We ran r2SCAN+rVV10 on LaCu<sub>2</sub>Sb<sub>2</sub>O<sub>4</sub>S<sub>2</sub> (I4/mmm) and found that its volume-normalized absorption cross section of a small nanosphere in water (400–700 nm) is 7.6 μm²/μm³ and its volume-normalized absorption cross section of a small nanosphere in water (700–1350 nm) is 3.2 μm²/μm³.
When C<sub>18</sub>H<sub>12</sub>N<sub>6</sub>O<sub>4</sub>Zn (C2) is calculated with hybrid DFT (HSE06), the computed E<sub>g</sub> is 4.39 eV.
When a neutral S vacancy in AgMg2InS4 (I-42m) (S-rich) is calculated with DFT (r2SCAN), the formation enthalpy is 3.01 eV.
We ran DFT (r2SCAN) on wolframite-type MgMoO4 (P2/c) and found that its ∂E<sub>g</sub>/∂p is 2.8 meV/GPa, its computed band gap volume deformation potential is -0.40 eV, its computed direct band gap deformation potential ∂E<sub>g</sub>,dir/∂ln V is -0.80 eV and its bulk modulus of elasticity is 141 GPa.
When LaNi<sub>4</sub>P<sub>3</sub> (P4/mmm) is calculated with DFT (PBEsol), the E<sub>form</sub> is -0.84 eV per atom.
When InTaO<sub>4</sub>(110) covered by LaZn(110) is calculated with r2SCAN+rVV10 with HSE06 band edges (remark: this method failed a lab check: a barrier's change between two metals on one substrate), the electron barrier height is 0.96 eV and the hole barrier height is 4.40 eV.
When LaAuSnTe<sub>3</sub> (Cmcm) is calculated with r2SCAN+rVV10, the d<sub>NN</sub>(Au–Te) is 2.79 Å, the d<sub>NN</sub>(La–Te) is 3.20 Å and the d<sub>NN</sub>(Sn–Te) is 3.20 Å.
We ran DFT (PBEsol) on BaCo2Ge (P63/mmc) and found that its density of states N(E) averaged over approximately E<sub>F</sub> ± 0.2 eV is 1.304 states/eV per atom, its degree of spin polarisation around E<sub>F</sub> is -38.17 % and its largest on-site spin moment is 1.239 μ_B.
When MgHgO<sub>2</sub> (R-3m) is calculated with DFT (r2SCAN), the percentage change in lattice constant a for a volume change of 1% is 0.45 and the percent c-axis strain at 1% volumetric strain is 0.11.
We ran DFT (r2SCAN) on Ca<sub>3</sub>Pd<sub>3</sub>Al<sub>8</sub> (C2/m) and found that its plasma energy ħω_p is 3.36 eV, its v<sub>F</sub>,rms is 5.66 ×10⁵ m/s, its λ × ρ<sub>0</sub> is 26.7 ×10⁻¹⁶ Ω m², its plasma frequency along the direction where it is lowest is 2.17 eV, its maximum plasma energy ħω_p is 4.54 eV and its resistivity scaling figure of merit ρλ for the best axis is 15.0 ×10⁻¹⁶ Ω m².
When K on Ba's site in BaSnF6 (R-3) (in the growth that favours it most) is calculated with r2SCAN with HSE06 band edges (remark: further charges may be stable), the defect formation energy with E<sub>F</sub> halfway between the VBM and CBM is -0.53 eV.
When Sc<sub>3</sub>RuPd<sub>2</sub>Ge<sub>3</sub> (Amm2) is calculated with DFT (r2SCAN), the real part of the dielectric constant at a wavelength of 633 nm is 4.8 and the ε<sub>2</sub> at 633 nm is 18.
When As<sub>2</sub>Te<sub>2</sub>Se (R-3m) (temperature: 900, bands: hse06, carriers: electrons, doping: 19) is calculated with AMSET without the carriers' screening of phonons (r2SCAN's bands fitted to HSE06's, with spin-orbit coupling), the Fröhlich scattering rate for electrons in the pristine material at 900 K is 85.8 per ps and the AMSET thermopower at n = 10¹⁹ cm⁻³ and T = 900 K is -338 μV K⁻¹.
We ran r2SCAN with HSE06 band edges on interstitial N in LiSi2N3 (Cmc21) (in the growth that favours it most) and found that its defect formation energy of the -3 charge state for E<sub>F</sub> at the valence band edge is 17.23 eV.
When C<sub>6</sub>H<sub>5</sub>NO<sub>7</sub>PbS (P-1) is calculated with r2SCAN+rVV10, the d<sub>NN</sub>(H–O) is 0.98 Å, the d<sub>NN</sub>(H–C) is 1.08 Å, the d<sub>NN</sub>(N–O) is 1.23 Å, the d<sub>NN</sub>(C–O) is 1.31 Å, the shortest C–C bond length is 1.37 Å and the d<sub>NN</sub>(O–S) is 1.45 Å.
We ran DFT (r2SCAN) on La12MgAl3 (P4/mmm) and found that its reflectance (λ = 450 nm) is 68 %, its reflectance (λ = 550 nm) is 71 %, its reflectance (λ = 633 nm) is 71 % and its reflectance (λ = 650 nm) is 70 %.
When Pb<sub>3</sub>TiO<sub>5</sub> (Pmmn) is calculated with r2SCAN+rVV10, the bulk elastic modulus is 51 GPa.
We ran r2SCAN+rVV10 on TlOBr (Pmmn) and found that its electron effective mass along a is 0.18 m_0, its electron effective mass m<sub>e</sub>* along the c direction is 0.23 m_0 and its electron effective mass along the b axis is 0.24 m_0.
We ran DFT (r2SCAN) on Y<sub>6</sub>Ag<sub>2</sub>C (P2<sub>1</sub>/c) and found that its 4d-projected local density of states at the Fermi level per eV per yttrium atom is 1.21, its 4d-projected local density of states at the Fermi level per eV per silver atom is 0.057 and its 2p-projected local density of states at the Fermi level per eV per carbon atom is 0.16.
We ran DFT (r2SCAN) on Ga2GeO5 (Pnnm) (at 300 K) and found that its heat-carrier mean free path (median) is 11 nm, its κ-weighted median phonon speed is 3.1 km s⁻¹ and its median phonon lifetime (heat-carrying modes) is 3.0 ps.
We ran DFT (r2SCAN) on Y4NiGe8 (Pmm2) and found that its 4d-projected electron count per Y site in the occupied bands is 2.2, its centroid of the occupied Y 4d PDOS (E<sub>F</sub> = 0) is -2.54 eV, its 3d-projected electron count per Ni site in the occupied bands is 8.9, its centroid of the occupied Ni 3d PDOS (E<sub>F</sub> = 0) is -2.45 eV, its 4s-projected electron count per Ge site in the occupied bands is 1.4 and its centroid of the occupied Ge 4s PDOS (E<sub>F</sub> = 0) is -8.44 eV.
We ran DFT (r2SCAN) on GeSi<sub>7</sub> (R-3m) and found that its net magnetic moment μ is 0.00 Bohr magnetons per atom.
We ran r2SCAN+rVV10 with dielectric-dependent hybrid r2SCAN band edges on a CuInTe<sub>2</sub>(103)/AgAlTe<sub>2</sub>(103) stack, lattice match 2 (remark: not checked against measurements) and found that its barrier height for holes going from CuInTe<sub>2</sub> to AgAlTe<sub>2</sub> is 0.68 eV and its barrier height for electrons going from AgAlTe<sub>2</sub> to CuInTe<sub>2</sub> is -0.83 eV.
When Y2Au2ZnHg2 (P-1) (P-1 order with 75% unlike pairs) is calculated with DFT (PBEsol), the mass per unit volume is 11.75 g cm⁻³, the average nearest-neighbour interatomic distance is 2.743 Å, the a is 5.417 Å, the b lattice parameter is 7.548 Å and the unit-cell edge length c is 8.212 Å.
When the LaCoIn<sub>5</sub>(001) surface (P4/mmm) (top layer 2 In, then Co) is calculated with DFT (r2SCAN), the work function Φ is 4.17 eV.
We ran DFT (PBEsol) on SnSi<sub>2</sub>Ge<sub>2</sub> (Cm) (remark: doubtful: the gap is so narrow that the bands may be inverted) and found that its hole eff. mass (directional harmonic avg.) is 0.097 m_0.
When C<sub>17</sub>H<sub>12</sub>N<sub>2</sub>O<sub>3</sub> (Cc) is calculated with r2SCAN+rVV10, the computed E<sub>g</sub> is 2.34 eV.
We ran r2SCAN with HSE06 band edges on substitutional cobalt on the titanium site in Ag<sub>2</sub>Ti<sub>4</sub>O<sub>9</sub> (C2/m) (4i site at (0.3, 0, 0.61), in equilibrium with the host's decomposition products) and found that its defect formation energy of the +1 charge state for E<sub>F</sub> at the valence band edge is 0.42 eV, its defect formation energy of the 0 charge state for E<sub>F</sub> at the valence band edge is 0.89 eV, its defect formation energy of the -1 charge state for E<sub>F</sub> at the valence band edge is 1.77 eV, its defect formation energy of the -2 charge state for E<sub>F</sub> at the valence band edge is 3.24 eV and its defect formation energy of the -3 charge state for E<sub>F</sub> at the valence band edge is 6.87 eV.
We ran DFT (PBEsol) on Y<sub>2</sub>CoNi<sub>3</sub>Ga<sub>4</sub> (P-4m2) and found that its density of states N(E) averaged over approximately E<sub>F</sub> ± 0.4 eV is 0.684 states/eV per atom.
When telluronevskite (Bi<sub>3</sub>TeSe<sub>2</sub>) is calculated with r2SCAN+rVV10, the centroid of the occupied Te 5p PDOS (E<sub>F</sub> = 0) is -2.91 eV, the 4p-projected electron count per Se site in the occupied bands is 4.5 and the centroid of the occupied Se 4p PDOS (E<sub>F</sub> = 0) is -3.26 eV.
We ran rVV10 on molybdenum trioxide-II (under uniaxial strain of +1.5% in the [001] direction) (remark: without LO-TO splitting) and found that its highest Γ-point phonon frequency is 995 1/cm. As measured, unstrained MoO3 (orthorhombic alpha, Pnma) has a highest zone-centre phonon of 996 cm⁻¹ (300 K, micro-Raman).
We ran DFT (LDA) on In4Bi (P-3m1) and found that its E<sub>form</sub> is 0.04 eV per atom.